Calculated properties

Formula; Space group; System; Theory; Remark; Result; measured
Ca5In2Sb6; Pbam; -; r2SCAN+rVV10; -; "heat capacity at 50 K and constant volume 140 J/(mol K); heat capacity at 100 K and constant volume 247 J/(mol K); heat capacity at 200 K and constant volume 302 J/(mol K); heat capacity at 298 K and constant volume 313 J/(mol K); heat capacity at 600 K and constant volume 321 J/(mol K); heat capacity at 1000 K and constant volume 324 J/(mol K)"; -
Sc5Ga2Sb2; Cmce, #64; -; PET-OMat, by thermodynamic integration; -; "melting temperature T_m calculated with a foundation potential 1601 K; heat of fusion by a universal potential 202.5 kJ/mol; volume change on fusion calculated with a universal interatomic potential 4.0 %"; -
LuPtSi; Pnma; -; PET-OMAD-S (machine-learned potential); -; "lowest optical phonon frequency at Γ (imaginary shown as negative) 70.97 cm^-1; isotropically averaged linear thermal expansion coefficient (TEC) at room temperature 10.15 ppm/°C; overall Grueneisen parameter (T = 300 K) 1.885; heat capacity C_p at room temperature 71.67 J/(mol K); entropy at 298.15 K 112.02 J/(mol K)"; -
Pd8Ga2Se; C2/m, #12; -; r2SCAN; -; "formation energy relative to the convex hull 24 meV per atom; E_coh 4.15 eV atom⁻¹; density of states at the Fermi level 0.39 per eV per atom; Sommerfeld constant without mass enhancement 10.1 mJ/(mol K²); ρ_calc 10.53 g/cc"; -
Co2Pt9Cu; P4/mmm, #123; -; r2SCAN; -; "formation energy relative to the convex hull 1 meV per atom; E_coh 5.51 eV atom⁻¹; density of states at the Fermi level 0.90 per eV per atom; Sommerfeld constant without mass enhancement 25.4 mJ/(mol K²); ρ_calc 18.53 g/cc; spin-orbit-corrected formation energy per atom -0.122 eV atom⁻¹"; -
amorphous Sb18Ge17Te65; -; -; r2SCAN+rVV10; a learned potential made the glass; "vibrational entropy at room temperature 5.89 k_B per atom; ZPE 18.2 meV per atom"; -
Ti2Ir3Ni2Al3; P4mm; -; PBEsol+DMFT; -; electronic specific heat coefficient 19.73 mJ/(mol K²); -
ErNiGa; Pnma, #62; -; r2SCAN; -; "formation energy relative to the convex hull 0.0 meV per atom; density of states at the Fermi level 0.55 per eV per atom; Sommerfeld constant without mass enhancement 3.87 mJ/(mol K²); ρ_calc 9.51 g/cc"; -
TiV4W5; P4/mmm, #123; -; r2SCAN; -; "formation energy relative to the convex hull 46 meV per atom; E_coh 6.36 eV atom⁻¹; density of states at the Fermi level 1.01 per eV per atom; Sommerfeld constant without mass enhancement 23.8 mJ/(mol K²); ρ_calc 13.22 g/cc; spin-orbit-corrected formation energy per atom -0.022 eV atom⁻¹"; -
Ti2O3F; Pmn21; -; r2SCAN+U; -; "formation energy relative to the convex hull 25 meV per atom; density of states at the Fermi level 0.24 per eV per atom; Sommerfeld constant without mass enhancement 3.36 mJ/(mol K²); ρ_calc 4.11 g/cc"; Ti2O3F (rutile, P42/mnm): density 4.26 g/cm³ (X-ray density, X-ray cell)
Ca4Au2Ge; R-3m, #166; -; r2SCAN; -; "formation energy relative to the convex hull 84 meV per atom; E_coh 3.44 eV atom⁻¹; density of states at the Fermi level 0.30 per eV per atom; Sommerfeld constant without mass enhancement 4.97 mJ/(mol K²); ρ_calc 5.59 g/cc; spin-orbit-corrected formation energy per atom -0.717 eV atom⁻¹"; -
TiVGa2; P4/mmm, #123; -; r2SCAN; -; "formation energy relative to the convex hull 17 meV per atom; E_coh 4.17 eV atom⁻¹; density of states at the Fermi level 0.47 per eV per atom; Sommerfeld constant without mass enhancement 4.40 mJ/(mol K²); ρ_calc 6.65 g/cc"; -
Cr4Al3; I4/mmm, #139; +1.6% biaxial strain parallel to (001), zero out-of-plane strain; PBEsol+DMFT; -; electronic specific heat coefficient 23.541 mJ/(mol K²); -
PtAlO4; I41md; -; r2SCAN; -; "heat capacity at 50 K and constant volume 7.2 J/(mol K); heat capacity at 100 K and constant volume 28.8 J/(mol K); heat capacity at 200 K and constant volume 72.6 J/(mol K); heat capacity at 298 K and constant volume 101.4 J/(mol K); heat capacity at 600 K and constant volume 133.8 J/(mol K); heat capacity at 1000 K and constant volume 143.4 J/(mol K)"; -
ScZrRhCu; F-43m, #216; -; r2SCAN; -; "formation energy relative to the convex hull 58 meV per atom; E_coh 5.32 eV atom⁻¹; density of states at the Fermi level 0.70 per eV per atom; Sommerfeld constant without mass enhancement 6.64 mJ/(mol K²); ρ_calc 7.31 g/cc"; -
platinum ditelluride (PtTe2); P63mc, #186; -; r2SCAN+rVV10; -; "formation energy relative to the convex hull 13 meV per atom; E_coh 4.12 eV atom⁻¹; density of states at the Fermi level 0.30 per eV per atom; Sommerfeld constant without mass enhancement 2.13 mJ/(mol K²); ρ_calc 9.43 g/cc; spin-orbit-corrected formation energy per atom -0.389 eV atom⁻¹"; "PtTe2 (P-3m1): formation enthalpy -81 kJ/mol (powder, 298.15 K, calorimetry); PtTe2 (moncheite, P-3m1): density 10.16 g/cm³"
BaCrCdH6; P-6m2; -; r2SCAN; -; "formation energy relative to the convex hull 85 meV per atom; E_coh 2.50 eV atom⁻¹; density of states at the Fermi level 0.15 per eV per atom; Sommerfeld constant without mass enhancement 3.15 mJ/(mol K²); ρ_calc 4.74 g/cc"; -
Al3PAs2; Imm2; -; r2SCAN; -; "lowest optical phonon frequency at Γ (imaginary shown as negative) 104.2 cm^-1; isotropically averaged linear thermal expansion coefficient (TEC) at room temperature 4.001 ppm/°C; overall Grueneisen parameter (T = 300 K) 0.603; heat capacity C_p at room temperature 129.00 J/(mol K); entropy at 298.15 K 146.28 J/(mol K)"; -
ScFeCo; Imma, #74; -; r2SCAN; -; "formation energy relative to the convex hull 0.0 meV per atom; E_coh 4.75 eV atom⁻¹; density of states at the Fermi level 0.50 per eV per atom; Sommerfeld constant without mass enhancement 3.54 mJ/(mol K²); ρ_calc 6.21 g/cc"; -
zincblende magnesium telluride (MgTe); -; -; r2SCAN+rVV10; -; "heat capacity at 50 K and constant volume 18.6 J/(mol K); heat capacity at 100 K and constant volume 32.0 J/(mol K); heat capacity at 200 K and constant volume 43.6 J/(mol K); heat capacity at 298 K and constant volume 46.8 J/(mol K); heat capacity at 600 K and constant volume 49.0 J/(mol K); heat capacity at 1000 K and constant volume 49.6 J/(mol K)"; -
GdAg6O8Cl; Fm-3m, #225; -; r2SCAN; -; "formation energy relative to the convex hull 0.0 meV per atom; E_coh 3.62 eV atom⁻¹; density of states at the Fermi level 0.60 per eV per atom; Sommerfeld constant without mass enhancement 22.6 mJ/(mol K²); ρ_calc 6.57 g/cc"; -
manganese(II) arsenate (Mn3(AsO4)2); P21/c, #14; -; r2SCAN+U; -; "S_vib at 50 K 22 J/(mol K); S_vib at 100 K 77 J/(mol K); S_vib at 200 K 185 J/(mol K); S_vib at 298 K 273 J/(mol K); S_vib at 600 K 464 J/(mol K); S_vib at 1000 K 621 J/(mol K)"; Mn3(AsO4)2 (phase not stated): standard entropy 319.62 J/(mol K) (single crystal, 298.15 K)
Hf2MnIr; P4/mmm, #123; -; r2SCAN; -; "E_coh 6.35 eV atom⁻¹; density of states at the Fermi level 0.28 per eV per atom; Sommerfeld constant without mass enhancement 2.64 mJ/(mol K²); ρ_calc 15.2 g/cc; spin-orbit-corrected formation energy per atom -0.597 eV atom⁻¹"; -
Cu3O2(SeO4); Cmc21; -; r2SCAN; -; "formation energy relative to the convex hull 107 meV per atom; E_coh 3.74 eV atom⁻¹; density of states at the Fermi level 0.28 per eV per atom; Sommerfeld constant without mass enhancement 6.7 mJ/(mol K²); ρ_calc 5.18 g/cc"; -